DFT results

CuAu6Ga (I4/mmm)
functional: r²SCAN
avg. Bader vol. (Cu): 11.0 Å³
avg. Bader vol. (Au): 18.2 Å³
avg. Bader vol. (Ga): 11.6 Å³

Mn3Ge (Pm-3m), +4.5% shear strain between [001] and [110]
functional: WC
DOS near EF (about ±0.2 eV): 1.127 states/eV per atom
average Fermi velocity: 1.828 10⁵ m/s
electron spin polarization in an energy window around EF: 63.80 %
largest local magnetic moment (spin contribution): 1.655 Bohr magnetons
expt.: Mn3Ge (P63/mmc): ordered moment 2.5 μB (for Mn, roughly, at 100 K, by neutron diffraction, on a powder)

hexagonal La2O3 (#164), defect pair of a Si substitutional on La and a Hf substitutional on La
functional: HSE06
remark: the host may rearrange around Hf_La–Si_La(+4)
E_bind for (Hf_La–Si_La)^{••••} formed from Hf_La^{•} + Si_La^{•} + 2 h⁺ (positive means attraction): 0.68 eV

C5H9Br4FeN2 (#4)
functional: r2SCAN + spin-orbit coupling
magnetic anisotropy constant K: 0.047 MJ/m³
magnetocrystalline anisotropy (MCA): 0.089 meV per magnetic atom

beta-tridymite SiO2 (#194)
functional: LDA+U
effective mass of electrons: 3.32 m_e
expt.: SiO2 (amorphous): electron mass 0.5 m_e (film, tunnelling effective mass, thermally grown thin oxide, Fowler-Nordheim tunnelling)

orthorhombic perovskite CaRuO3
functional: r²SCAN
N(EF): 0.37 per eV per atom

chalcopyrite ZnSnN2, Al substitutional on Zn, host decomposition products as atomic reservoirs
functional: r2SCAN with HSE06 band edges
E_f(q = +1, EF = E_VBM): -1.07 eV
E_f(q = 0, EF = E_VBM): 0.09 eV

AgAu8Zn6 (R-3)
functional: r²SCAN
density of states at the Fermi level with spin-orbit coupling: 0.27 per eV per atom